Computed values

According to hybrid DFT (HSE06), orthorhombic CuNiRhS4 (Imma) has a computed band gap of 0.10 eV. At the DD-RSH-CAM with spin-orbit coupling level, ZnIn2Te4 (I-4) shows a computed band gap of 1.67 eV. In experiments on it, the band gap is 1.4 eV (indirect, photoconductivity). According to r²SCAN+rVV10, triclinic SiSbTe3 (P1) has a computed band gap of 0.00 eV. Experiment gives SiSbTe3 (R-3) a band gap of 0.6 eV (powder, optical absorption edge). At the r²SCAN+U level, FeTcF6 (P-1) shows a computed band gap of 1.51 eV. According to optPBE-vdW, monoclinic BiSeBr (P2_1/m) (using the BiSeCl cell parameters) has a computed band gap of 1.10 eV. Experiment gives unstrained BiSeBr (Pnma) an optical gap of 1.54 eV (light polarised E perpendicular to c). According to hybrid DFT (HSE06), trigonal Pt2TiS6 (P-3m1) has a computed band gap of 0.75 eV. According to mBJ, orthorhombic AgCuS (Cmcm) (-3% biaxial (001) strain at constant perpendicular cell length) has a computed band gap of 0.48 eV. Experiment gives unstrained AgCuS (room-temperature orthorhombic (beta), Cmc21) a band gap of 1.25 eV (powder, 300 K, diffuse reflectance). According to AM05, tetragonal HfTaFe2Ga10 (I4/mmm) has a computed band gap of 0.00 eV. At the hybrid DFT (HSE06) level, tetragonal Sr3Ca5Mn8O24 (P4/mmm) shows a computed band gap of 2.11 eV. At the hybrid DFT (HSE06) level, cubic Ba2PbPuO6 (Fm-3m) shows a computed band gap of 2.78 eV. At the r²SCAN+rVV10 level, tetragonal HgAu2SiTe4 (P-4) shows a computed band gap of 1.07 eV. At the hybrid DFT (HSE06) level, Te6O11Cl2 (Cmcm) shows a computed band gap of 4.14 eV. According to r²SCAN+U, Nb2VO5 (Pca21) has a computed band gap of 0.34 eV. According to hybrid DFT (HSE06), monoclinic Ag2TeO4 (C2/c) has a computed band gap of 1.25 eV. According to hybrid DFT (HSE06), rhombohedral BaHfSe3 (R-3c) (using the BaHfS3 cell parameters) has a computed band gap of 1.17 eV. According to hybrid DFT (HSE06), Mg2PbZn2Te5 (I-4m2) has a computed band gap of 1.64 eV.